Calculated properties

r²SCAN shifted to the HSE06 gap gives potassium iridium fluoride (KIrF₆) in R3̄, rhombohedral a computed optical absorption onset relative to Eg of 0.02 eV, a direct optical absorption onset E_onset at 10 μm⁻¹ of 2.04 eV and a theoretical maximum power conversion efficiency of a 0.5 μm thick solar cell from direct absorption of 6.8 %. hybrid DFT (HSE06) predicts that Ca_Ga in hexagonal GaTe in P6₃/mmc, hexagonal (1 in 16) has a computed largest energy gap near the Fermi level of 0.600 eV and a computed energy gap between occupied and unoccupied states of 0.000 eV. Measurements on GaTe (P63/mmc) find a smallest direct gap of 1.45 eV (film, optical transmission). DFT (r2SCAN) predicts that AgZnMn4Se8 in F-43m has a highest phonon frequency ω_max of 258 1/cm, an average phonon frequency of 143 1/cm, an equivalent Debye temperature for the first phonon frequency moment of 274 K, a widest gap in the phonon density of states of 15 1/cm, a phonon zero-point energy EZP of 26.5 meV/atom and a constant-volume specific heat capacity at 298 K of 0.325 kJ/(kg K). DFT-PBEsol predicts that N_O in rubidium mercury oxide (Rb₂HgO₂) in I4/mmm, tetragonal (1 in 18) has a M_tot per cell of 1 Bohr magnetons and a maximum atom-resolved spin moment of 0.635 Bohr magnetons. r²SCAN with HSE06 band edges predicts that Zn_Ga in zinc-blende GaP in F4̄3m, cubic (in the growth that favours it most) has a defect formation energy at mid-gap of -0.16 eV. r²SCAN and HSE06 gives MnBaPF in P4/nmm, tetragonal an ε∞ of 5.86, a lattice contribution to the static dielectric constant of 6.35, an index of refraction of 2.42, a Δn of 0.529, an electronic zero-frequency reflectivity R(0) of 0.173 and an electronic part of the polarisability (αel) of 12.2 Å³ per formula unit. DFT (r2SCAN) predicts that a neutral Ga vacancy in Sc3GaO6 in Cmc21 (40-atom cell) has a M_tot per cell of 3 Bohr magnetons and a maximum atom-resolved spin moment of 0.739 Bohr magnetons. DFT (r2SCAN) gives intermetallic MnNiIr₂ in P4/mmm, tetragonal a D(EF) with spin-orbit interaction of 0.74 per eV per atom and a cohesion energy calculated with SO coupling of 5.36 eV per atom.